- SrAg₂GeS₄ [I222]: HSE06+D3 volume 21.4 Å³/atom
- C22H24Cd2N6O14 [P-1]: r2SCAN+rVV10 volume 9.4 Å³/atom
- C49 HfSi₂: r2SCAN volume 16.2 Å³/atom; vs lab value: volume 16.23 Å³/atom (diffraction)
- BaAg₂OsBr₈ [P1̄]: r2SCAN+rVV10 volume 28.7 Å³/atom
- MgCo2Sn4 [R-3m]: r2SCAN volume 20.2 Å³/atom
- Cs₂YbIBrCl₂ [I4mm]: r2SCAN+rVV10 volume 38.1 Å³/atom
- FePdSbO₅ [P2₁]: r2SCAN+U+rVV10 volume 11.3 Å³/atom
- Rb₂Hf₅TaN₉ [Cm]: r2SCAN volume 15.1 Å³/atom
- YTlSSe [P-6m2], -3.6% uniaxial strain along [0001]: WC volume 25.9 Å³/atom
- CuInSiS4 [I-4], -0.5% biaxial strain in the (001) plane: vdW-DF-cx volume 21.3 Å³/atom
- NbSn₄S₈Se₂ [P3m1]: rev-vdW-DF2 volume 22.8 Å³/atom
- Mg₆AlO₈ [Fm3̄m]: r2SCAN volume 9.7 Å³/atom